{"compound": "CdSnS2", "space_group": "P-4m2", "system": "fixed CdZnS2 cell", "method": "DFT-LDA", "mean Fermi velocity [10⁵ m/s]": 3.221}
{"compound": "BaRuC", "space_group": "P42/mmc", "method": "r2SCAN+rVV10", "volume [Å³/atom]": 22.0}
{"compound": "YPtSi2", "space_group": "Cmcm", "method": "r2SCAN meta-GGA", "energy of formation [eV/atom]": -1.05}
{"compound": "AlB2-type ZrB2", "space_group": "P6/mmm", "method": "r2SCAN meta-GGA", "density of states within about 0.2 eV of the Fermi level [states/eV per atom]": 0.095, "Drude plasma energy (mean over directions) [eV]": 4.512, "Drude plasma energy (in the basal plane) [eV]": 4.562, "Drude plasma energy (along c) [eV]": 4.410, "resistivity times mean free path, ρλ (mean over directions) [10⁻¹⁶ Ω m²]": 23.15, "resistivity times mean free path, ρλ (in the basal plane) [10⁻¹⁶ Ω m²]": 22.58}
{"compound": "CoCrTe", "space_group": "F-43m", "method": "r2SCAN meta-GGA", "volume [Å³/atom]": 17.3}
{"compound": "Rb2PtS2", "space_group": "Immm", "method": "DFT (PBE)", "net moment [μB/atom]": 0.00}
{"compound": "ordered ZnS0.5Te0.5", "space_group": "P3m1", "system": "at 1 GPa", "method": "DFT (PBEsol)", "lowest optical phonon at the zone centre (negative if imaginary) [cm⁻¹]": 47.50, "mean lattice thermal conductivity at 300 K [W/(m K)]": 9.806, "lattice thermal conductivity across the c axis at 300 K [W/(m K)]": 10.80, "mean lattice thermal conductivity at 300 K with a single isotope of each element [W/(m K)]": 10.21}
{"compound": "Si: silicon with 1 B and 1 H added, and 3 Si removed, structure 109115", "method": "r2SCAN meta-GGA", "energy from the start [eV]": -0.48}
{"compound": "ordered CuHg0.5Cd0.5In", "space_group": "Pmma", "method": "a learned potential, at 300 K with vibrations, on a structure that the potential relaxed and DFT didn't", "volume at 300 K with vibrations by a learned potential [Å³ per atom]": 20.36}
{"compound": "KAsF6", "space_group": "R3m", "method": "a learned potential, harmonic, on a structure that the potential relaxed and DFT didn't", "lowest optical phonon at Γ (negative if imaginary) by a learned potential [cm⁻¹]": 26, "highest phonon at Γ without the LO shift by a learned potential [cm⁻¹]": 762, "lowest phonon among the waves that double the cell (negative if imaginary) by a learned potential [cm⁻¹]": 12, "most imaginary phonon (negative, or 0 if there is none) by a learned potential [cm⁻¹]": 0, "top of the phonon spectrum by a learned potential [cm⁻¹]": 781, "mean phonon frequency by a learned potential [cm⁻¹]": 329, "measured": "KAsF6 (R-3): highest zone-centre phonon = 703 cm⁻¹ (powder, infrared absorption)"}
{"compound": "AgAuI2", "space_group": "I4/mcm", "method": "DFT-LDA", "calculated band gap [eV]": 0.00}
{"compound": "HgCo2O4", "space_group": "Fd-3m", "method": "HSE06 hybrid DFT", "calculated band gap [eV]": 3.31}
{"compound": "ordered Cs0.2Na0.4Li0.4Cl", "space_group": "Amm2", "method": "r2SCAN meta-GGA", "electronic permittivity": 2.38, "lowest optical vibration at Γ [cm⁻¹]": 40, "highest vibration at Γ, with the longitudinal shift [cm⁻¹]": 429, "mean frequency of the polar vibrations [cm⁻¹]": 115}
{"compound": "HfTaNbN3", "space_group": "I4mm", "method": "r2SCAN meta-GGA", "energy of formation [eV/atom]": -1.42}
{"compound": "InAl2P2As", "space_group": "P3m1", "method": "PET-OMat-S (machine-learned potential)", "lowest optical phonon at the zone centre (negative if imaginary) [cm⁻¹]": 58.31, "mean lattice thermal conductivity at 300 K [W/(m K)]": 29.82, "lattice thermal conductivity across the c axis at 300 K [W/(m K)]": 35.07, "lattice thermal conductivity along the c axis at 300 K [W/(m K)]": 19.33, "mean lattice thermal conductivity at 300 K with a single isotope of each element [W/(m K)]": 29.88}
{"compound": "Ti2In", "space_group": "I4/mmm", "system": "fixed Ti2Cd cell", "method": "DFT (PBEsol)", "resistivity times mean free path, ρλ (in the basal plane) [10⁻¹⁶ Ω m²]": 7.363, "resistivity times mean free path, ρλ (along c) [10⁻¹⁶ Ω m²]": 15.14}
{"compound": "RuCu2Al", "space_group": "Fm-3m", "method": "DFT (PBEsol)", "lowest optical phonon at the zone centre (negative if imaginary) [cm⁻¹]": 183.8}
{"compound": "hexagonal yttrium oxide sulfide", "method": "HSE06 hybrid DFT", "energy of formation [eV/atom]": -3.38}
{"compound": "potassium silicofluoride", "space_group": "P-3m1", "method": "DFT (PBEsol)", "static permittivity": 7.9}
{"compound": "Ta2Re3", "space_group": "R-3m", "method": "DFT (PBEsol)", "lowest optical phonon at the zone centre (negative if imaginary) [cm⁻¹]": 140.6, "resistivity from phonons at 300 K (in the basal plane) [μΩ cm]": 13.76, "resistivity from phonons at 300 K (along c) [μΩ cm]": 13.35, "electron-phonon coupling constant λ": 0.518, "electrons' mean free path at 300 K [nm]": 7.045}
{"compound": "pseudocubic cadmium indium selenide", "method": "r2SCAN+rVV10", "mean electron mass [m_e]": 0.16, "measured": "electron mass = 0.15 m_e (α, 300 K, thermoelectric power)"}
{"compound": "Ba5O4(O2)", "space_group": "Cm", "method": "r2SCAN meta-GGA", "energy above competing phases [meV/atom]": 12}
{"compound": "Pd2Zn", "space_group": "I4/mmm", "method": "DFT (PBEsol)", "density [g/cm³]": 11.03, "states at Fermi level [per eV per atom]": 0.32}
{"compound": "Cs3AuSe2", "space_group": "R-3c", "method": "r2SCAN+rVV10", "volume [Å³/atom]": 43.1}
{"compound": "Sc2Ta3N5", "space_group": "P-6m2", "method": "r2SCAN meta-GGA", "density [g/cm³]": 10.89, "energy above competing phases [meV/atom]": 9, "cohesive energy [eV/atom]": 7.34, "states at Fermi level [per eV per atom]": 0.014}
{"compound": "B2 TiOs", "method": "DFT (PBE)", "density of states within about 0.2 eV of the Fermi level [states/eV per atom]": 0.193, "mean Fermi velocity [10⁵ m/s]": 7.428}
{"compound": "lanthanum aluminum germanide", "space_group": "I41md", "system": "(001) biaxial strain, ε = +3.6%", "method": "r2SCAN meta-GGA", "volume [Å³/atom]": 24.8, "measured": "unstrained LaAlGe (I41md): volume = 23.23 Å³/atom (diffraction)"}
{"compound": "BaPdAs2", "space_group": "Cmcm", "method": "r2SCAN, from the optical spectrum", "plasma energy of the free electrons [eV]": 3.79}
{"compound": "La2ZnAs4", "space_group": "P-4m2", "method": "r2SCAN+rVV10", "calculated band gap [eV]": 0.00}
{"compound": "dolomite-type SrMg(CO3)2", "method": "HSE06 hybrid DFT", "calculated least direct gap [eV]": 7.34, "density [g/cm³]": 3.33, "energy above competing phases [meV/atom]": 3}
{"compound": "Th", "space_group": "Fm-3m", "method": "r2SCAN meta-GGA", "density [g/cm³]": 12.04, "cohesive energy [eV/atom]": 5.94, "states at Fermi level [per eV per atom]": 1.16, "measured": "density = 11.5 g/cm³ (fcc), cohesive energy = 602 kJ/mol (sublimation enthalpy to atoms)"}
{"compound": "BaGa2SiSe6", "space_group": "P1", "method": "r2SCAN+rVV10", "density [g/cm³]": 4.94, "energy above competing phases [meV/atom]": -11, "cohesive energy [eV/atom]": 3.99, "measured": "BaGa2SiSe6 (trigonal, R3): density = 4.984 g/cm³ (X-ray density)"}